formula  space group  case  theory  remark  result  experimental value
TaMnAl  R-3m  -  r2SCAN meta-GGA  -  intraband plasma frequency 1.67 eV; root mean square (RMS) electron velocity on the Fermi surface 1.71 ×10⁵ m/s; interconnect figure of merit ρλ 31.9 ×10⁻¹⁶ Ω m²; lowest Drude plasma frequency 1.61 eV; ω_p,max 1.71 eV; ρλ product along the best axis 31.3 ×10⁻¹⁶ Ω m²  -
KCeHg₂Br₈  P-1, no. 2  -  r²SCAN+rVV10  -  electron effective mass in a direction tilted 6 degrees from the c axis 0.46 mₑ; electron m* at 5° relative to the a axis 0.75 mₑ; m_e* at 2° from the (010) plane normal 0.90 mₑ  -
clinosafflorite (cobalt diarsenide)  -  +1% uniaxial deformation along [010], cell otherwise fixed  LC-ωPBE  -  calculated energy band gap 3.86 eV  unstrained CoAs2 (P21/c): band gap 0.35 eV (thermal gap, approximate)
C₆H₆CuIN₂O  P2₁/c, no. 14  -  r²SCAN+rVV10  -  m_e* 34.00 mₑ  -
cobalt distannide  Fm-3m, no. 225  -  r2SCAN meta-GGA  -  N(E_F) with SOC 0.56 per eV per atom  -
Ag₂BeSiTe₄  I-4, no. 82  -  HSEsol  -  high-frequency dielectric constant 8.40; frequency of the softest optical mode at the Brillouin-zone center 35 cm⁻¹; frequency of the highest optical mode at the Γ point (LO–TO splitting included) 463 cm⁻¹  -
ordered Ba₀.₅Sr₀.₅Ca₂PSb  I4mm, no. 107  -  DFT-LDA  -  E_f -1.04 eV atom⁻¹  -
BaAu₂GaSi  P4/nmm, no. 129  -  r2SCAN meta-GGA  -  interband ε_2 at 3 eV 8.3; interband ε_2 at 5 eV 6.2  -
Ba₆PtS₅  C2/m, no. 12  -  HSEsol  -  calculated maximum bandgap in the neighbourhood of the Fermi energy 3.406 eV; calculated E_gap (HOMO-LUMO) 3.406 eV  -
NpSe₂Cl₂  C2/m, no. 12  -  r²SCAN+rVV10  -  bulk elastic modulus 20 GPa  -
Ca₃Ni₂Ga₉  Immm, no. 71  -  r2SCAN meta-GGA  -  shortest Ni–Ga distance 2.48 Å; minimum Ga–Ga interatomic distance 2.55 Å; shortest Ca–Ni distance 3.06 Å; shortest Ca–Ga distance 3.07 Å  -
trirutile magnesium bismuthate  -  Hᵢ  r²SCAN with HSE06 band edges  Its formation energy is below zero at every Fermi level, so either the crystal takes up this defect in bulk, or a competing phase that would limit it isn't listed  (+/0) charge transition level above the VBM 1.02 eV; donor ionization energy (+/0) 0.01 eV  -
ε-tantalum nitride  P-62m, no. 189  CB electrons  HSE06+SOC  -  maximum PF/τ at room temperature 0.032 ×10¹⁰ W/(m K² s); maximum PF/τ at 600 K 0.15 ×10¹⁰ W/(m K² s); maximum PF/τ at 900 K 0.50 ×10¹⁰ W/(m K² s)  -
nickel selenide  P-3m1, no. 164  -  r²SCAN+rVV10  -  net spin moment 0.00 μB/atom  -
NiAs-type CrSb  P63/mmc  -  DFT (PBEsol)  -  ρ(300 K) 35.0 micro-ohm cm  resistivity 57 μΩ cm (300 K)
SnBi₂Se₂Te₂  R3m, no. 160  -  r²SCAN+rVV10  -  lowest zone-center optical phonon frequency (negative if imaginary) 28.91 cm⁻¹  -
3R-molybdenum ditelluride  -  Fe_Mo, at the defect's most favorable μ limit  r²SCAN+rVV10 with HSE06 band edges  -  ΔH_f (E_F = E_VBM + E_g/2) 1.25 eV  -
La₃Co₂Si₄  C2/m, no. 12  -  r2SCAN meta-GGA  -  net spin moment 0.00 μB/atom  -
ThSi2-type yttrium disilicide  -  +3% uniaxial deformation along [100], cell otherwise fixed  HSE06 hybrid DFT  -  density of states N(E) averaged over approximately E_F ± 0.2 eV 0.298 states/eV per atom; strain energy E_s 5.889 meV/atom; uniaxial normal stress (compression negative) 3.349 GPa  -
La₃Ag₂Al₉  Immm, no. 71  -  r2SCAN meta-GGA  -  unscreened Drude plasma energy 3.03 eV; minimum Drude plasma frequency over polarization directions 2.72 eV; lowest plasmon energy ħω_pl 13.11 eV; plasmonic quality factor −ε_1/ε_2 at 633 nm 0.07; solar absorptance α_s (opaque) 39 %; daylight transmission at 10 nm thickness 17 %  -
TiTa₄Ir₅  P4/mmm, no. 123  -  r2SCAN meta-GGA  -  N(E_F) with SOC 0.70 per eV per atom; cohesive energy E_c including the spin-orbit interaction 7.37 eV atom⁻¹  -
Tl₂CrCl₅  P4/mmm, no. 123  -  r²SCAN+U+rVV10 shifted to the HSE06 gap  -  n_∞ 1.98; high-frequency dielectric constant 3.94; refractive index at a wavelength of 589 nm 2.05; birefringence Δn at long wavelengths 0.029; Δn at 589 nm 0.037; direct absorption onset at α = 1 μm⁻¹ 3.28 eV  -
CuAsO₂  Pbcm, no. 57  -  r²SCAN+rVV10  -  mass density 5.10 g/cm³; formation energy ΔE_cp relative to the most competing phases 87 meV/atom; cohesive energy (E_coh) 4.15 eV atom⁻¹  -
CeCo₄B₄  P4₂/nmc, no. 137  -  r2SCAN meta-GGA  -  average imaginary part of the interband relative permittivity (800–2500 nm) 35  -
Sc2CuGa3  Fmmm  -  r2SCAN meta-GGA  -  E_f -0.60 eV atom⁻¹  -
La2Pd6Ga  R-3m  -  r2SCAN meta-GGA  -  ε′(633 nm) 8.0; imaginary part of the dielectric function at 633 nm 18  -
Ba₂Ti₃S₈  C2/m, no. 12  -  r²SCAN+rVV10  -  mass density 3.50 g/cm³  -
PbTbCuSe₃  Pnma, no. 62  -  r2SCAN meta-GGA  -  shear modulus 26 GPa; Young's modulus 66 GPa  -
MgSn(PO₄)₂  C2/m, no. 12  temperature: 600 K  r2SCAN meta-GGA  -  wavenumber below which modes carry 50% of the heat in a polycrystal with 100 nm grains 101 cm⁻¹; wavenumber below which modes carry 90% of the heat in a polycrystal with 100 nm grains 302 cm⁻¹  -
Hf2PdSb3  P-4m2  -  r2SCAN meta-GGA  -  ρ(300 K) 42.0 micro-ohm cm  -
(11-20) CeAl₂Ge₂ surface  P-3m1, no. 164  d_slab = 8.5 Å  optB86b-vdW+SOC  -  density of states N(E) averaged over approximately E_F ± 0.2 eV 1.797 states/eV per atom; maximum local spin moment 0.849 μB; largest orbital moment magnitude on any atom 0.668 μB  -
ScFeGe  P-62m, no. 189  -  r2SCAN meta-GGA  -  shear modulus 73 GPa; Young's modulus 181 GPa  -